Crystal, Space group, System, experiment, Theory, Remark, Result
monoclinic O11Ru4Sr4, Pm, 99Ru Mössbauer spectroscopy, -, DFT (r2SCAN), -, average isomer shift relative to Ru metal -0.38 mm/s
cinnabar (HgS), -, point defect N_S, -, r2SCAN+rVV10 with HSE06 band edges, -, unpaired electron count at charge +2 1; unpaired electron count at charge +1 0.00; unpaired electron count at charge 0 1; unpaired electron count at charge -1 0.00
orthorhombic Ga4La3Mg4, Immm, -, -, DFT (r2SCAN), -, lanthanum 5d density of states at the Fermi energy per eV per lanthanum atom 0.54; lanthanum 4f density of states at the Fermi energy per eV per lanthanum atom 0.056; gallium 4s density of states at the Fermi energy per eV per gallium atom 0.014; gallium 4p density of states at the Fermi energy per eV per gallium atom 0.34
orthorhombic Al4AuRhSr2, Amm2, -, -, DFT (r2SCAN), -, lightness in the CIE L*a*b* color space 73; a* (CIELAB colour) 11; CIELAB b* 5; chroma in the CIE L*a*b* colour space 12
NaPr2IrO6, P21/c, -, -, DFT (r2SCAN), -, "density of states effective mass for electrons 6.7 m0; effective density of states in the conduction band at 300 K 4.3e+20 cm^-3; energy separation to the next conduction band of the same spin 0.00 eV; hole effective mass 12 m0; m*_DOS,h 8.3 m0; effective density of states in the valence band at 300 K 6e+20 cm^-3"
tetragonal FeMoO6Sb, P42nm, -, -, hybrid DFT (HSE06), -, magnitude of the largest Fe magnetic moment within atomic spheres 3.41 μ_B; magnitude of the largest Mo magnetic moment within atomic spheres 0.53 μ_B
Ag3Bi2SnSe6, C2/m, -, -, DFT (r2SCAN), -, width of the energy range where the principal components of Re ε differ in sign 0.00 eV; interband ε_2 averaged over 800–2500 nm 8.0
K4SSe, R-3m, -, -, DFT-PBEsol, -, direction-averaged optical dielectric constant 3.264; static refractive index n(0) averaged over directions 1.807; birefringence (n_e − n_o) -0.001
monoclinic AsP, C2/m, -, -, r2SCAN+rVV10, -, B/G 1.23; longitudinal sound velocity 3.92 km s⁻¹; shear wave velocity 2.45 km s⁻¹; average elastic wave velocity v_m 2.70 km s⁻¹; T_Debye 280 K; theoretical minimum κ_L 0.60 W/(m K)
Al2CrMn, -, "(110)-oriented film, approx. thickness 10 Å, Ga instead of the outermost Al", -, DFT (r2SCAN), doubtful, N(E) within ~0.2 eV of E_F 0.467 states/eV per atom; DOS spin polarization near E_F 27.10 %; largest local magnetic moment (spin contribution) 2.803 μ_B
triclinic C9H5F3MoO3, P1, at a pressure of 4 GPa, "C9H5F3MoO3 (P1) at ambient pressure: volume = 12.06 Å³/atom (123 K, diffraction)", PET-OMat-S+D3(BJ) (machine-learned potential), -, atomic volume 10.1 A^3/atom
tetragonal Br2Cl4PaRb2, I4/mmm, -, -, r2SCAN+rVV10, -, energy above hull (E_hull) 10 meV/atom; cohesive energy of the solid 4.06 eV atom⁻¹; D_calc 3.98 g cm⁻³; formation energy with SOC -2.199 eV atom⁻¹
orthorhombic Ba2F6Pb(100) surface, Immm, 8.6 Å thick, -, HISS, doubtful: it includes the strain energy of another functional's geometry, E_surf 0.38 J/m^2
ScZn2, P63/mmc, "(10-10) surface, 9.0 Å film", -, r2SCAN+rVV10, -, E_surf 1.55 J/m^2
triclinic Al3InP4S12Se4, P1, in the Al3GaP4S12Se4 lattice, -, DFT (r2SCAN), -, electron effective mass m* 0.79 m0
hexagonal Co4InSc, P63mc, -, -, DFT (r2SCAN), -, number of 5p electrons per indium atom in filled states 2.8; centre of gravity of the occupied In 5p states with respect to the Fermi energy -3.49 eV
cubic In5Se8, F-43m, -, -, r2SCAN+rVV10, -, Bader partial charge averaged over In sites 1.22 e; Bader partial charge averaged over Se sites -0.76 e
tetragonal Fe4Ge2Y, P42/mnm, "point defect Vac_Fe (q = 0), Fe-rich conditions", -, DFT (r2SCAN), -, energy of formation 1.24 eV
TiN(001) in contact with LaOBr(001) (matlockite structure), -, -, -, r2SCAN+rVV10, -, interface spacing 3.15 Å
C7H10BrNO4S, P-1, -, -, r2SCAN+rVV10 shifted to the HSE06 gap, -, n_∞ 1.71; optical dielectric constant 2.93; refractive index at a wavelength of 589 nm 1.74; static electronic birefringence 0.279; birefringence at 589 nm 0.311; ν_d 31
hexagonal Al3CuHf3Pd2, P-62m, -, -, DFT (r2SCAN), -, unscreened plasma energy of the conduction electrons 2.96 eV; minimum Drude plasma frequency over polarization directions 1.99 eV; energy of the lowest plasmon mode 15.98 eV; α_s (opaque sample) 41 %; T_vis of a 10 nm film 19 %; width of the energy range where the principal components of Re ε differ in sign 0.00 eV
KPuI6, R-3, -, -, r2SCAN+rVV10, -, calculated min. direct gap 0.40 eV; calculated band gap in the presence of spin-orbit coupling 0.35 eV
orthorhombic Al5LaPtRh, Imm2, -, -, DFT (r2SCAN), -, Fermi-level density of states g(E_F) in the presence of SOC 0.32 per eV per atom; cohesive energy with SOC 4.93 eV atom⁻¹
orthorhombic MoNiP2, Pnma, -, -, hybrid DFT (HSE06), -, calculated E_g 0.00 eV